formula  space group  functional  result  experiment
Sr2Sn3O8  P63mc  r²SCAN  density-of-states mass of the electrons 0.37 mₑ; density-of-states mass of the holes 16.84 mₑ; electrons' least distance to the next band, among the states near their edge 0.90 eV; electron mass in the lightest direction 0.32 mₑ; electron mass in the heaviest direction 0.49 mₑ; distance from the electrons' edge to the other spin's 0.00 eV  -
Li$_2$SnGeS$_4$  Cm, No. 8  r²SCAN  density-of-states mass of the electrons 1.22 mₑ; density-of-states mass of the holes 2.93 mₑ; electrons' least distance to the next band, among the states near their edge 0.46 eV; electron mass in the lightest direction 0.30 mₑ; electron mass in the heaviest direction 1.48 mₑ; distance from the electrons' edge to the other spin's 0.00 eV  -
SbO(AsO$_4$)  P2$_1$2$_1$2$_1$, No. 19  r2SCAN+rVV10  density-of-states mass of the electrons 0.43 mₑ; density-of-states mass of the holes 12.57 mₑ; electrons' least distance to the next band, among the states near their edge 1.69 eV; electron mass in the lightest direction 0.40 mₑ; electron mass in the heaviest direction 0.48 mₑ; distance from the electrons' edge to the other spin's 0.00 eV  -
cubic barium stannate  -  r2SCAN+rVV10  density-of-states mass of the electrons 0.20 mₑ; density-of-states mass of the holes 6.36 mₑ; electrons' least distance to the next band, among the states near their edge 3.79 eV; electron mass in the lightest direction 0.20 mₑ; electron mass in the heaviest direction 0.20 mₑ; distance from the electrons' edge to the other spin's 0.00 eV  BaSnO3 (cubic perovskite, Pm-3m): electron mass = 0.19 m_e (doped, film, 300 K, FTIR free carrier absorption with Hall carrier concentration)
Pb$_3$TeSe$_2$  P-3m1, No. 164  r²SCAN  density-of-states mass of the electrons 0.36 mₑ; density-of-states mass of the holes 0.35 mₑ; mean hole mass in r2SCAN 0.16 mₑ; electrons' least distance to the next band, among the states near their edge 0.94 eV; electron mass in the lightest direction 0.16 mₑ; electron mass in the heaviest direction 0.18 mₑ  -